Computed values

1. Sr2CeCrO6 (P21/c): r²SCAN + SOC spin magnetization μ₀M 0.17 T
2. Nd2MoO4(SeO3)2 (P-1): r2SCAN single-crystal elastic constant C44 41.6 GPa, single-crystal elastic constant C55 48.5 GPa, single-crystal elastic constant C66 46.6 GPa, single-crystal elastic constant C14 0.2 GPa, single-crystal elastic constant C15 -5.8 GPa, single-crystal elastic constant C16 12.9 GPa
3. CsRbBi2F8 (C2): TASK calculated band-gap energy 6.40 eV
4. Mg8SeSTe6 (Pm): PBEsol+D3(BJ) calculated band-gap energy 2.64 eV
5. LiNbO2 (P63/mmc), interstitial H, in the growth that favours it most: r²SCAN with HSE06 band edges defect formation energy E^f for a mid-gap Fermi level 2.97 eV
6. Au4ZnIn (Imma): r2SCAN formation energy from the elements -0.15 eV per atom
7. TaNbGe (P-62m): HSE06 volume per atom 16.9 Å³/atom
8. Mg3In2S6 (R3), n-type carriers: r²SCAN + SOC thermoelectric power at 600 K and a carrier density of 1e+18 cm⁻³ -427 uV/K, thermoelectric power at 600 K and a carrier density of 1e+19 cm⁻³ -235 uV/K, thermoelectric power at 600 K and a carrier density of 1e+20 cm⁻³ -84 uV/K
9. SrCa2H6 (P-3m1): HSE06+D3 calculated min. direct gap 3.91 eV, calculated energy gap including spin-orbit interaction 1.18 eV, crystallographic density Dx 2.34 g/cc, energy relative to competing phases 55 meV atom⁻¹
10. HfNbNiSi2 (C2/m), Mn-for-Ni substitution, 1 in every 6 substituted: HSE06 density of states N(E) averaged over approximately EF ± 0.4 eV 0.352 states/eV per atom
11. Y2Mg3Ga4 (Cmce): r2SCAN density of states at the Fermi level 0.43 per eV per atom
12. La2ZrN2Te2 (I4/mmm): r2SCAN absolute value of eQV_zz/h at the zirconium nucleus 115 MHz, Zr NQR frequency ν_NQR (highest line) 34.4 MHz, EFG Vzz (N) -4.20 ×10²¹ V/m², ηQ(N) 0.42, absolute value of eQV_zz/h at the nitrogen nucleus 2.08 MHz, N NQR frequency ν_NQR (highest line) 1.78 MHz
13. WCr2PtC (P4/mmm): LDA density of states N(E) averaged over approximately EF ± 0.4 eV 0.983 states/eV per atom, max. atomic spin moment ms 0.961 μB
14. Cs3Sr2PbBr9 (P-3m1): r²SCAN+rVV10 convex hull distance ΔE_hull 48 meV atom⁻¹, cohesion energy 3.49 eV per atom, crystallographic density Dx 4.03 g/cc, E_form (SOC) -1.962 eV per atom
15. BaLaMg2In2 (P-3m1): r2SCAN 450 nm reflectance 55 %, 550 nm reflectance 54 %, 633 nm reflectance 54 %, 650 nm reflectance 53 %
16. GaBP2 (P3m1), +1.5% biaxial strain in the (0001) plane: HSE06 lowest optical phonon frequency at Γ (imaginary shown as negative) 74.15 1/cm
17. La2Zr2O7(110) (Fd-3m)/Bi2In4S9(001) (P21/m): r²SCAN+rVV10 with HSE06 band edges VBO (film − the substrate) -1.63 eV, CBO (film − the substrate) 1.61 eV
18. LaRhNiZn (R3m): TM volume per atom 18.5 Å³/atom
19. Gd2Zn(SO4)2(TeO3)2 (P-1): r2SCAN cV(298 K) 0.404 J g⁻¹ K⁻¹
20. BiCu2F6 (C2/m): HSE06 magnitude of the largest Cu magnetic moment within atomic spheres 0.44 μB
21. CoNi (Pmma): r2SCAN absolute value of eQV_zz/h at the nickel nucleus 1.92 MHz, Ni NQR frequency ν_NQR (highest line) 0.983 MHz
22. AlB2-type VB2 (P6/mmm): r2SCAN shear modulus of elasticity 256 GPa, Young's modulus 597 GPa [experiment: Young's modulus 510 GPa]
23. SiBiP (P3m1): r²SCAN+rVV10 DOS at EF with SOC 0.17 per eV per atom
24. amorphous Si–B–N–H (20 at.% Si, 29 at.% B, 21 at.% N and 30 at.% H, 1.978 g/cm3): r²SCAN+rVV10 (remark: a learned potential made the glass) average BEC of B 0.88 e, average BEC of H -0.32 e, average BEC of N -2.37 e, average BEC of Si 1.69 e
25. Na2TlInSe4 (I-4): r²SCAN+rVV10 mean Na Bader volume 10.9 Å³, mean Tl Bader volume 26.1 Å³, mean In Bader volume 21.1 Å³, mean Se Bader volume 42.9 Å³
26. AlIr2O6 (P321): r2SCAN average QTAIM charge of Al 2.59 e, average QTAIM charge of Ir 1.95 e, average QTAIM charge of O -1.08 e
27. WAl12 (Im-3): PBEsol + SOC electron–phonon coupling constant λ 0.31, share of the total EPC constant due to the three lowest-frequency phonon branches 14 %, SC transition temperature (Tc) 0.00 K, superconducting critical temperature Tc (anisotropic calculation) 0.00 K, phonon-enhanced Sommerfeld coefficient 12 mJ/(K² mol of formula units), density of states at the Fermi level for both spins 0.30 per eV per atom
28. wurtzite-stannite Cu2CdSnS4, Sn monovacancy, under the most favorable growth conditions for the defect: r²SCAN with HSE06 band edges charge-state 0 formation energy (EF at the VB maximum) 3.35 eV
29. RbBaScSi3O9 (P21/c): HSE06 calculated band-gap energy 6.50 eV
30. Na4TeO5 (P-1): r2SCAN EFG Vzz (Te) -9.77 ×10²¹ V/m², ηQ(Te) 0.81
31. Fe3Ge (Pm-3n): SCAN density of states N(E) averaged over approximately EF ± 0.2 eV 0.386 states/eV per atom, electron spin polarization in an energy window around EF -29.49 %, max. atomic spin moment ms 2.720 μB [experiment: Fe3Ge (Pm-3m): ordered moment 2.2 μB (for Fe, by magnetisation measurements)]
32. Ru5InAl4 (P4/mmm): PBEsol formation energy from the elements -0.47 eV per atom